Calculations on a (10-11)-oriented surface of AlB2-type niobium diboride with r2SCAN yield a surface formation energy of 1.81 J/m².

With rVV10, we obtain for a sheet of Ge2SSe [P21/m] (2 layers) an energy of cleavage of 0.52 J/m².

Calculations on NaMo2O4 [P-1] with r2SCAN+U yield a net magnetic moment μ of 0.14 Bohr magnetons per atom.

With r2SCAN+D3(BJ), we obtain for w-boron nitride [P6<sub>3</sub>mc, No. 186] (at 6 GPa) a V/N of 5.8 Å3/atom. Experiment gives BN (F-43m) at ambient pressure a volume of 5.91 Å³/atom (diffraction).

Calculations on LiHCl2 [R-3m] with vdW-DF-cx yield a formation enthalpy of -1.24 eV atom⁻¹.

Calculations on NaMnFeH7 [Imm2] with PBE yield a V/N of 8.2 Å3/atom.

Calculations on monoclinic Ga(OH)F<sub>2</sub> [Cc, No. 9] with r2SCAN+rVV10 yield a density ρ of 4.60 g cm⁻³, an energy above the convex hull of competing phases of 7 meV per atom and a cohesive energy E<sub>c</sub> of 4.28 eV atom⁻¹.

With G₀W₀@r2SCAN, we obtain for cubic cesium rubidium yttrium fluoride (Cs<sub>2</sub>RbYF<sub>6</sub>) [Fm-3m, No. 225] a smallest vertical quasi-particle gap at the G₀W₀ level with an r²SCAN reference of 10.39 eV and a difference between the direct and fundamental band gaps (G0W0 from r2SCAN) of 0.00 eV.

With HSE06, we obtain for BaZnO2 [P3221] a theoretical lowest direct bandgap of 4.00 eV.

Calculations on cubic mercury tin fluoride (Hg<sub>3</sub>SnF<sub>6</sub>) [Pa-3, No. 205] with HSE06 yield a theoretical energy band gap of 2.95 eV.

Calculations on AgBiSeS [Cc] with r2SCAN+D4 yield a formation enthalpy of -0.30 eV atom⁻¹.

Calculations on orthorhombic strontium platinum hydride (SrPtH<sub>4</sub>) [Immm, No. 71] with PBEsol yield a theoretical lowest direct bandgap of 1.83 eV.

Calculations on P2NH3S2 [P1] with PBE+D3 yield a density ρ of 1.87 g cm⁻³.

Calculations on tetragonal rubidium nickel manganese chloride (Rb<sub>2</sub>NiMnCl<sub>6</sub>) [P4/mmm, No. 123] with r2SCANh yield a maximum on-site magnetic moment of 4.41 μB, a saturation magnetization of 0.00 T and a min(E<sub>non</sub>-FM) − E<sub>FM</sub> of -101 meV per magnetic atom.

With r2SCANh, we obtain for chalcopyrite magnesium silicon diphosphide [I-42d, No. 122] a theoretical lowest direct bandgap of 2.08 eV, a density ρ of 2.29 g cm⁻³ and an energy above the convex hull of competing phases of -78 meV per atom. When MgSiP2 (I-42d) is measured, the band gap is 2.34 eV (chalcopyrite, UV-vis-NIR transmittance) and the density is 2.3 g/cm³ (chalcopyrite, 298 K, X-ray).

With r2SCAN+U, we obtain for orthorhombic Ba<sub>6</sub>Cr<sub>5</sub>SiO<sub>16</sub> [Imm2, No. 44] a V/N of 15.0 Å3/atom.

With r2SCAN, we obtain for calcite-type aluminium orthoborate a density ρ of 3.61 g cm⁻³, an energy above the convex hull of competing phases of 2 meV per atom and a cohesive energy E<sub>c</sub> of 6.60 eV atom⁻¹.

With rev-vdW-DF2, we obtain for a sheet of 3R-MoS2 [R3m] (3 layers) an energy of cleavage of 0.44 J/m².

With LDA, we obtain for zinc-blende ZnO a formation enthalpy of -1.70 eV atom⁻¹. Measurements on ZnO (P63mc) find a formation enthalpy of -350.46 kJ/mol, or -1.8161 eV/atom (single crystal, 298.15 K, calorimetry).

With r2SCAN, we obtain for monoclinic Sr-Au-Cd compound Sr<sub>2</sub>Au<sub>3</sub>Cd [Cm, No. 8] a density ρ of 9.55 g cm⁻³, an energy above the convex hull of competing phases of 13 meV per atom, a cohesive energy E<sub>c</sub> of 3.20 eV atom⁻¹ and a density of states at the Fermi energy of 0.44 per eV per atom.

With PBE, we obtain for cubic Th-Pt-Bi compound ThPtBi [F-43m, No. 216] a formation enthalpy of -0.84 eV atom⁻¹.

Calculations on cubic barium tin titanium oxide (Ba<sub>2</sub>SnTiO<sub>6</sub>) [Fm-3m, No. 225] (-2% (001) biaxial strain) with PBE yield a lowest q = 0 optical phonon frequency ν<sub>opt</sub> (minus sign if imaginary) of 91.56 cm-1, a mean clamped-ion dielectric constant of 5.269, a long-wavelength index of refraction (isotropic average) of 2.295 and a double refraction (n<sub>e</sub> − n<sub>o</sub>) of -0.004.

Calculations on monoclinic Rb<sub>2</sub>Ti<sub>2</sub>O<sub>5</sub> (rubidium dititanate) [C2/m, No. 12] with r2SCAN+rVV10 yield a density ρ of 3.91 g cm⁻³ and a cohesive energy E<sub>c</sub> of 5.81 eV atom⁻¹.

With r2SCAN, we obtain for monoclinic K<sub>3</sub>NBr<sub>6</sub> [C2/m, No. 12] a formation enthalpy of -1.21 eV atom⁻¹.

With PET-MAD-S 1.6 (machine-learned potential), we obtain for 3C-carborundum a V/N of 10.3 Å3/atom. In the lab, SiC (F-43m) shows a volume of 10.35 Å³/atom (diffraction).

Calculations on MnCrO4 [Cmcm] with PBE+U yield a formation enthalpy of -1.94 eV atom⁻¹.

Calculations on SrCu2Si2 [I4/mmm] with r2SCAN yield a density ρ of 5.21 g cm⁻³, an energy above the convex hull of competing phases of 16 meV per atom, a cohesive energy E<sub>c</sub> of 4.16 eV atom⁻¹ and a density of states at the Fermi energy of 0.31 per eV per atom.

With PBEsol, we obtain for monoclinic copper lanthanum aluminum oxide (Cu<sub>3</sub>LaAl<sub>2</sub>O<sub>6</sub>) [C2/m, No. 12] (remark: doubtful: the cell and its end members may not have kept one structure) a mixing enthalpy with respect to R-3m CuAlO<sub>2</sub> and R-3m CuLaO<sub>2</sub> of 130.0 meV per atom.

Calculations on a (001)-oriented surface of orthorhombic tungsten nickel boride (WNiB<sub>2</sub>) [Pnma, No. 62] (non-spin-polarized) with r2SCAN yield a work function of 5.05 eV.

Calculations on tetragonal ordered Ge<sub>0.5</sub>Si<sub>0.5</sub>O<sub>2</sub> [P-42<sub>1</sub>m, No. 113] with a calculation of effective masses (r2SCAN on HSE06's structure, without spin-orbit coupling) yield an avg. m<sub>h</sub>* of 1.37 m0, a DOS effective mass of electrons m<sub>de</sub> of 0.39 m0, an electron effective mass in the lightest direction of 0.33 m0, an effective electron mass m<sub>n</sub>* in the direction of largest mass of 0.43 m0, an interband spacing to the next-higher band at the electron band edge of 2.00 eV and a m*<sub>DOS</sub>,h of 1.37 m0.

Calculations on Y2MgCu2 [Cmmm] with r2SCAN yield a formation enthalpy of -0.23 eV atom⁻¹.

Calculations on tetragonal SnF<sub>4</sub> (stannic fluoride) [I4/mmm, No. 139] with HSE06 yield a theoretical energy band gap of 5.67 eV.